DFT results

fluorite EuF2 was studied in r2SCAN+D3, where its average volume per atom equals 16 Å³ per atom. Experimentally, it has a volume of 16.23 Å³/atom (diffraction).

Ti4NO [#10] was studied in MACE-MPA-0 (machine-learned potential), where its lowest q = 0 optical phonon frequency ν_opt (minus sign if imaginary) equals 160.2 cm-1.

Sn substituting for Ge (site 1 of 2) in Ge3Te4 [R-3m] (1 in 12) was studied in PET-OMat-S (machine-learned potential) (remark: doubtful: it includes the strain energy of another functional's geometry), where its substitution energy E_sub equals -0.4 eV.

Ba5P2O2 [#69] was studied in r2SCAN+rVV10, where its high-frequency edge of the phonon DOS equals 390 cm-1, its average phonon frequency ⟨ω⟩ equals 143 cm-1, its Debye characteristic temperature from the first moment of the phonon spectrum equals 275 K, its largest frequency gap in the phonon band structure equals 0 cm-1, its E_ZPE equals 26.6 meV/atom and its mass-specific isochoric heat capacity at 298 K equals 0.272 J/g·K.

Within SOGGA, NbW2 (100) [#65] (9.5 Å film) is found to have an E_vac − E_F of 4.2 eV.

Ca10Al6Si13N30 [#1] was studied in DFT-r2SCAN, where its formation enthalpy equals -1.4 eV atom⁻¹.

Within DFT-r2SCAN, ScNiZn2 [#63] is found to have an interband part of Im ε(ω) at a photon energy of 0.5 eV of 65, an interband part of Im ε(ω) at a photon energy of 0.75 eV of 44, an interband part of Im ε(ω) at a photon energy of 1 eV of 39, an interband part of Im ε(ω) at a photon energy of 1.25 eV of 28, an interband part of Im ε(ω) at a photon energy of 1.5 eV of 18 and an interband part of Im ε(ω) at a photon energy of 2 eV of 19.

Al2Si2O5(OH)4 [#9] was studied in r2SCAN+rVV10, where its pressure coefficient of the band gap dE_g/dP equals 50.5 meV/GPa, its calculated hydrostatic deformation potential of the gap (dE_g/dlnV) equals -2.71 eV, its calculated dE_g^dir/d ln V equals -2.05 eV and its B equals 53.6 GPa. Experiment gives Al2Si2O5(OH)4 (P1) a bulk modulus of 66.39 GPa (powder, synchrotron X-ray diffraction in a diamond anvil cell to 3 GPa).

paraelectric SbSI [#62] was studied in rev-vdW-DF2, where its compression modulus equals 20 GPa.

YSc4Zr [Amm2] was studied in DFT-r2SCAN, where its compression modulus equals 57 GPa.

BaAuSn4 [#63] was studied in DFT-r2SCAN, where its reflectance dip wavelength equals 660 nm and its reflectivity at the bottom of the spectral dip equals 62 %.

Within DFT-HSE06, a H interstitial defect adjacent to a substitutional F impurity at the N site in GaN is found to have an E_b (p-type limit, E_F = E_v, > 0 is attractive) of -0.80 eV, an E_b (E_F = E_v + E_g/2, > 0 is attractive) of 0.04 eV, an E_b (n-type limit, E_F = E_c, > 0 is attractive) of 1.47 eV and an E_b (neutral defects, > 0 is attractive) of 2.20 eV.